DFT results

Formula, Space group, experimental value, Method, Remark, Result
orthorhombic Na2Fe(HPO3)2, No. 62, -, HSE06, -, computed minimum vertical gap between the valence and conduction bands 4.10 eV
triclinic C16H20CoO10, No. 2, -, HSE06, -, computed minimum vertical gap between the valence and conduction bands 3.80 eV
tetragonal Ag2ZnGeTe4, No. 82, -, HSE06+D3, -, computed minimum vertical gap between the valence and conduction bands 1.05 eV; computed electronic band gap Eg with SOC included 0.83 eV; D_calc 6.17 g/cm3; decomposition energy ΔEd (compound minus competing phases) 20 meV/atom
orthorhombic LiZnScO3, No. 62, -, HSE06, -, computed minimum vertical gap between the valence and conduction bands 4.89 eV
monoclinic NiScRhO5, No. 9, -, HSE06, -, computed minimum vertical gap between the valence and conduction bands 1.12 eV; D_calc 5.44 g/cm3
BaCa2CoF8, P2/m, -, HSE06, -, computed minimum vertical gap between the valence and conduction bands 5.61 eV
tetragonal Sr3CrO5, No. 140, -, HSE06, -, computed minimum vertical gap between the valence and conduction bands 3.50 eV
Cs2LiScAs2, Ibam, -, HSE06, -, computed minimum vertical gap between the valence and conduction bands 1.96 eV; computed electronic band gap Eg with SOC included 1.73 eV
monoclinic C26H20CoN10S2, No. 12, -, HSE06, -, computed minimum vertical gap between the valence and conduction bands 3.62 eV
rhombohedral Bi2TeS2, No. 160, -, r2SCAN+rVV10, -, computed minimum vertical gap between the valence and conduction bands 0.94 eV; computed electronic band gap Eg with SOC included 0.21 eV
monoclinic La4FeSi5O18, No. 6, -, HSE06, -, computed minimum vertical gap between the valence and conduction bands 2.24 eV
tetragonal Tl2HgSnSe4, No. 121, band gap = 1.26 eV, GW (G0W0 from r2SCAN), -, computed minimum vertical gap between the valence and conduction bands 1.53 eV; QP weight at the VBM 0.77; renormalisation factor Z at the conduction-band minimum 0.79; computed electronic band gap Eg with SOC included 1.30 eV; computed lowest direct bandgap including spin-orbit interaction 1.30 eV
monoclinic CoZrBr6, No. 15, -, r2SCAN+U+rVV10, -, computed minimum vertical gap between the valence and conduction bands 2.73 eV
InAl3As4, I-42m, -, HSE06, -, computed minimum vertical gap between the valence and conduction bands 2.17 eV
monoclinic KSmPdO3, No. 12, -, HSE06, 4f levels left out, computed minimum vertical gap between the valence and conduction bands 2.67 eV
orthorhombic Y3SbS6, No. 36, -, HSE06, -, computed minimum vertical gap between the valence and conduction bands 1.82 eV; computed electronic band gap Eg with SOC included 1.62 eV; computed lowest direct bandgap including spin-orbit interaction 1.80 eV
ReSi2O3(PO4)3, P-1, -, HSE06, -, computed minimum vertical gap between the valence and conduction bands 3.77 eV; computed electronic band gap Eg with SOC included 3.67 eV; computed lowest direct bandgap including spin-orbit interaction 3.69 eV
triclinic Ag4SF, No. 2, -, HSE06, -, computed minimum vertical gap between the valence and conduction bands 1.14 eV; computed electronic band gap Eg with SOC included 0.46 eV
tetragonal FrYS4, No. 125, -, HSE06, -, computed minimum vertical gap between the valence and conduction bands 2.00 eV; computed electronic band gap Eg with SOC included 2.00 eV; computed lowest direct bandgap including spin-orbit interaction 2.00 eV
monoclinic Sr7NbSi2N9, No. 11, -, HSE06, -, computed minimum vertical gap between the valence and conduction bands 2.70 eV; computed electronic band gap Eg with SOC included 2.70 eV
hexagonal La3BeCrS7, No. 173, -, HSE06, -, computed minimum vertical gap between the valence and conduction bands 2.18 eV
tetragonal silicon carbide, No. 136, "SiC (cubic, F-43m): smallest direct gap = 6.0 eV (300 K)", HSE06, -, computed minimum vertical gap between the valence and conduction bands 3.84 eV
orthorhombic chlorine dioxide, No. 61, -, HSE06, -, computed minimum vertical gap between the valence and conduction bands 1.46 eV; computed electronic band gap Eg with SOC included 1.46 eV
Sr2GaAlS5, Cmc21, -, HSE06, -, computed minimum vertical gap between the valence and conduction bands 3.12 eV; computed electronic band gap Eg with SOC included 3.09 eV